Simulation summary

r2SCAN meta-GGA predicts that tetragonal EuCo2As2 in I4/mmm, tetragonal has a bulk modulus K of 86 GPa. Measurements on it find a bulk modulus of 48 GPa (powder, synchrotron XRD in a diamond anvil cell).
HSE06 hybrid DFT predicts that cubic ScCoRuSi in F-43m, cubic has a calculated direct band gap of 0.15 eV, a calculated E_gap with SO coupling of 0.09 eV and a calculated Eg^dir (with SOC) of 0.09 eV.
r2SCAN meta-GGA predicts that the (10-10) surface of Gd3MnAlS7 in P63 (ending in half a plane of Mn over 2 S) has a mean tensile surface stress (τ11 + τ22)/2 of -0.2 N/m.
revTPSS gives interstitial N (N_{i}) in cubic DyPtBi in F-43m, cubic (remark: 4f moments left out) a ΔV on adding one N atom of 12.0 Å³ and a ΔM_tot of the cell on adding one N atom of 0.00 μ_B.
r2SCAN meta-GGA gives tetragonal Pt5TlSi in P4/mmm, tetragonal an atomic volume of 16.2 A^3/atom.
HSE06+D3 predicts that rhombohedral KBO2 in R-3c, rhombohedral has a calculated direct band gap of 6.10 eV.
r2SCAN meta-GGA gives the (001) face of tetragonal LaFe2P2 in I4/mmm, tetragonal (terminated by La over P) a work function Φ of 3.12 eV.
HSE06 hybrid DFT gives SrCu2SiS4 in P3121 a calculated band gap Eg of 3.30 eV. Experimentally, SrCu2SiS4 (P3121) has a band gap of 3.04 eV (powder, 295 K, diffuse reflectance).
HSE06 hybrid DFT gives tetragonal ZrSn2O6 in P4_2/mnm, tetragonal a calculated direct band gap of 4.26 eV and a calculated E_gap with SO coupling of 4.27 eV.
r2SCAN meta-GGA gives orthorhombic Zr3Ti in Pmmn, orthorhombic a width of the hyperbolic frequency range of 0.00 eV and a mean imaginary part of the interband dielectric function from 800 to 2500 nm of 50.
HSE06 hybrid DFT predicts that substitutional N on the O site (N_{O}) in double perovskite Ba2YSbO6 in Fm-3m, cubic has a charge-state transition level (+1/0) referenced to the VBM of 1.24 eV, a donor ionization energy (+1/0) of 4.48 eV, an acceptor ionization energy (0/-1) of 2.17 eV and a charge-state transition level (0/-1) under the CBM of 3.55 eV.
r²SCAN+U+rVV10 predicts that rhombohedral Tl6CoCl8 in R-3m, rhombohedral has an E_hull of 66 meV per atom, a ρ of 5.32 g/cm^3 and a ΔHf (incl. SOC) of -1.007 eV/atom.